Simulation summary

formula & symmetry & case & measured & functional & volume per atom [Å³/atom] \\
\hline
Ba3AlO & Pm-3m & - & - & r2SCAN+rVV10 & 32.2 \\
ordered Sn$_{0.25}$Si$_{0.75}$ & P3m1, No. 156 & (0001) biaxial strain, ε = +1% & - & DFT-PBEsol & 23.6 \\
YCrO4 & I41/amd & - & volume 13.17 Å³/atom (diffraction) & r2SCAN+U+rVV10 & 13.1 \\
A15 SbV$_{3}$ & Pm-3n, No. 223 & - & volume 15.07 Å³/atom (diffraction) & LAK & 15.3 \\
TaW3 & Cmmm & - & - & DFT (LDA) & 15.7 \\
MgSO$_{3}$·5H$_{2}$O & P1, No. 1 & - & - & r2SCAN+rVV10 & 8.7 \\
wurtzite CuI & P63mc & - & volume 28.51 Å³/atom (diffraction) & DFT-PBE & 28.5 \\
antifluorite Na$_{2}$Te & - & - & volume 32.42 Å³/atom (diffraction) & r2SCAN+rVV10 & 31.5 \\
Ag$_{2}$Cs$_{4}$NiO$_{2}$ & I4/mmm, No. 139 & - & - & DFT-PBE & 39.0 \\
CLiNS & C2/m, No. 12 & - & - & r2SCAN+rVV10 & 16.9 \\
Be$_{2}$Pt$_{3}$Y$_{2}$ & Pbam, No. 55 & - & - & DFT (r2SCAN) & 16.6 \\
ClFO$_{2}$ & Cm, No. 8 & - & - & r2SCAN+rVV10 & 15.9 \\
kotulskite (PdTe) & P6$_{3}$/mmc, No. 194 & -3.6% [0001] uniaxial strain & unstrained PdTe (P63/mmc): volume 21.17 Å³/atom (diffraction) & PET-OMat-S (machine-learned potential) & 21.7 \\
L12 LaSn$_{3}$ & Pm-3m, No. 221 & - & volume 27.34 Å³/atom (diffraction) & DFT-PBEsol & 26.5 \\
ScGaN2 & P3m1 & at 10 GPa & - & RPBE & 12.6 \\
BNb$_{2}$S$_{2}$ & R-3m, No. 166 & - & - & r2SCAN+D3 & 15.9 \\
Ti2AlC MAX phase & P63/mmc & +1% biaxial strain in the (0001) plane & - & DFT (LDA) & 13.5 \\
TlCdO2Br & P21/m & - & - & r2SCANh & 19.9 \\
Cu$_{2}$S$_{4}$W & P-42m, No. 111 & - & - & r2SCAN+rVV10 & 21.5 \\
Cl$_{3}$RbSr & I4/mcm, No. 140 & - & - & r2SCAN+rVV10 & 33.2 \\
TiMoN2 & P-6m2 & - & - & DFT-PBE & 9.9 \\
C15 EuIr$_{2}$ & - & - & - & DFT-PBE & 18.7 \\
CdLaLiP$_{2}$ & Pmmm, No. 47 & under 2.5 GPa & - & DFT-PBE & 19.5 \\
CaGaSn & P6$_{3}$/mmc, No. 194 & - & - & DFT (r2SCAN) & 25.6 \\
rock-salt CaPo & - & - & - & HSEsol & 34.0 \\
AlAuZr & P-6m2, No. 187 & - & - & DFT (r2SCAN) & 18.7 \\
Rb$_{6}$SeTe$_{2}$ & Immm, No. 71 & - & - & PET-OMAD-S (machine-learned potential) & 47.1 \\
Cu$_{2}$La & P6/mmm, No. 191 & - & volume 20.81 Å³/atom (diffraction) & DFT (LDA) & 19.1 \\
SrGeN2 & R-3m & - & - & r2SCAN+rVV10 & 12.4 \\
AgF$_{4}$Na$_{2}$ & P2$_{1}$/c, No. 14 & - & - & DFT (r2SCAN) & 13.5 \\
GeNi$_{2}$PTb & I4mm, No. 107 & - & - & DFT (r2SCAN) & 14.9 \\
C$_{3}$Mo$_{2}$V & P6$_{3}$/mmc, No. 194 & - & - & DFT-PBE & 10.1 \\